Benchmark for Li2Si2O5 (Ccc2)

Density. Calculations give 2.46 g/cm³ with r2SCAN, 2.44 g/cm³ with HSE06, 2.517 g/cm³ with LDA, 2.48 g/cm³ with r²SCAN+U+rVV10, 2.48 g/cm³ with r²SCAN+rVV10, 2.427 g/cm³ with PBEsol and 2.37 g/cm³ with PBE. Experiment gives 2.454 g/cm³ (orthorhombic).

Heat capacity at 300 K. Calculations give 143.1 J/(K mol Li2Si2O5) with r²SCAN, quasi-harmonic to first order, at constant pressure, with the electrons' part, if any. Measurements give 144.7 J/(mol K) (heat capacity, powder, 298.15 K, adiabatic calorimetry).

Poisson's ratio. Calculations give 0.24 with r2SCAN. In the lab it is 0.19 (polycrystal).

Volume. Calculations give 11.16 Å³/atom with r²SCAN+U+rVV10, 11 Å³/atom with LDA, 11.35 Å³/atom with SevenNet-0+D3(BJ) (machine-learned potential), 11.16 Å³/atom with r²SCAN+rVV10, 11.75 Å³/atom with SevenNet-l3i5 (machine-learned potential), 11.34 Å³/atom with HSE06, 11.55 Å³/atom with rigid-ion Morse (force field), 11.68 Å³/atom with PBE, 11.28 Å³/atom with r2SCAN, 11.41 Å³/atom with PBEsol and 11.25 Å³/atom with PET-MAD-S 1.6 (machine-learned potential). In the lab it is 11.23 Å³/atom (293 K, diffraction).

Formation energy. Calculations give -2.833 eV/atom with r2SCAN, -2.962 eV/atom with LDA, -2.628 eV/atom with SevenNet-l3i5 (machine-learned potential), -2.891 eV/atom with r²SCAN+U+rVV10, -2.711 eV/atom with SevenNet-0+D3(BJ) (machine-learned potential), -2.622 eV/atom with PBE, -2.71 eV/atom with PBEsol, -2.738 eV/atom with HSE06 and -2.861 eV/atom with r²SCAN+rVV10. Experiment gives -602.5 kcal/mol, or -2.903 eV/atom (formation enthalpy, 298 K, crystalline, from the elements) and -2560 kJ/mol, or -2.948 eV/atom (formation enthalpy, powder, 298.15 K, hydrofluoric acid solution calorimetry).

Young's modulus. Calculations give 130 GPa with r2SCAN and 130 GPa with r²SCAN+rVV10. In the lab it is 122 GPa (polycrystal, 295 K, ultrasonic resonance).